DFT results

KLa2OsO6 in P21/c
functional: r²SCAN
volume: 15.0 Å³/atom

Rb2MnFeSe4 in Fddd
functional: r2SCAN+rVV10
volume: 29.3 Å³/atom

SrTi0.25Ru0.75O3 in No. 221, disordered solid solution
functional: r²SCAN
volume: 12.1 Å³/atom

IrNiTa10 in No. 2
functional: HSE06
volume: 17.1 Å³/atom

SnInO3 in No. 162
functional: r²SCAN
volume: 17.1 Å³/atom

HPbOI in No. 12
functional: optPBE-vdW
volume: 22.8 Å³/atom
expt.: HPbOI (Pnma): volume 21.56 Å³/atom (diffraction)

Bi4Sn2CdBe in No. 82
functional: SG4
volume: 33.6 Å³/atom

NaCN in No. 9, at 0.5 GPa
functional: PET-OMAD-S (machine-learned potential)
volume: 15.8 Å³/atom

Cs2Tl2NiPdSe4 in Pmn21, 2 + 2 superlattice
functional: HSE06
volume: 30.6 Å³/atom

MgZnC in F-43m, 1 + 1 superlattice
functional: PBEsol+D3
volume: 11.9 Å³/atom

defect chalcopyrite Ga2CdS4 in No. 82
functional: rev-vdW-DF2
volume: 22.6 Å³/atom
expt.: volume 22.37 Å³/atom (diffraction)

Te in No. 186
functional: r2SCAN+rVV10
volume: 33.6 Å³/atom
expt.: Te (P3221): volume 33.77 Å³/atom (diffraction)